{"formula": "KLaMo2O8 (potassium lanthanum molybdenum oxide)", "sg": "P-3m1", "xc": "r2SCAN with spin–orbit coupling", "valence-band spin splitting [meV]": 0.00, "valence-band spin-splitting constant [eV Å]": 0.00, "conduction-electron spin splitting [meV]": 0.00, "k-linear conduction-band spin-splitting coefficient [eV Å]": 0.00}
{"formula": "ThAuSi (thorium gold silicide)", "sg": "P-6m2", "xc": "DFT-r2SCAN", "unscreened free-carrier plasma energy ħω_p [eV]": 3.47, "minimum principal-axis bare plasma energy ħω_p,min [eV]": 3.32, "first (lowest) plasmon energy [eV]": 15.00, "interband threshold energy Eib [eV]": 0.56, "solar absorptance of an opaque sample [%]": 52, "T_vis of a 10 nm film [%]": 27}
{"formula": "Ba3As14 (barium arsenide)", "sg": "P21/c", "case": "(010) facet, outermost layer a half layer of BaAs2, subsurface As, As, As, Ba, As, 2 As, 2 As, As, Ba, As, As, As and BaAs2, from the bulk band edges", "xc": "DFT-HSE06", "valence band maximum below the vacuum level [eV]": 4.07}
{"formula": "intermetallic NbAgCu4", "sg": "F-43m", "xc": "SevenNet-0 (machine-learned potential)", "vL (polycrystal) [km/s]": 4.783, "polycrystalline shear wave velocity [km/s]": 2.223, "Debye temperature derived from elastic moduli [K]": 310.8}
{"formula": "KAl3(SO4)2(OH)6", "sg": "R-3m", "xc": "DFT (LDA)", "rigidity modulus μ of the isotropic aggregate [GPa]": 61.1, "Young's modulus (isotropic average) [GPa]": 146, "isotropic Poisson ratio ν": 0.196, "elastic stiffness coefficient c11 [GPa]": 213, "elastic stiffness coefficient c12 [GPa]": 57.9, "elastic stiffness coefficient c13 [GPa]": 37.8}
{"formula": "rock-salt chromium mononitride", "sg": "Fm-3m", "xc": "DFT-r2SCAN", "K0 [GPa]": 268, "experiment": "bulk modulus 257 GPa (powder, 300 K, synchrotron X-ray diffraction in a large-volume press)"}
{"formula": "AgSn2(PO4)3", "sg": "R-3", "xc": "DFT-r2SCAN", "volume per atom [Å^3/atom]": 13.2}
{"formula": "Cs4Ac3BiS8 (cesium actinium bismuth sulfide)", "sg": "R-3m", "xc": "DFT-HSE06", "calculated band gap in the presence of spin-orbit coupling [eV]": 2.81}
{"formula": "Si6CSn2Ge3", "sg": "C2", "case": "+0.8% (001) biaxial strain", "xc": "HISS", "volume per atom [Å^3/atom]": 20.5}
{"formula": "InGa2N3 (indium gallium nitride)", "sg": "Cc", "xc": "DFT-r2SCAN", "K0 [GPa]": 174}
{"formula": "Ba4InGe3", "sg": "Pmm2", "xc": "DFT-r2SCAN", "ρλ figure of merit along the worst transport axis [×10⁻¹⁶ Ω m²]": 369, "spin polarization of the current [%]": 1}
{"formula": "Tl2HgUBr6 (thallium mercury uranium bromide)", "sg": "P1", "xc": "r2SCAN+U", "mean atoms-in-molecules (AIM) basin volume for Tl [Å³]": 33.5, "mean atoms-in-molecules (AIM) basin volume for Hg [Å³]": 45.3, "mean atoms-in-molecules (AIM) basin volume for U [Å³]": 20.3, "mean atoms-in-molecules (AIM) basin volume for Br [Å³]": 41.0}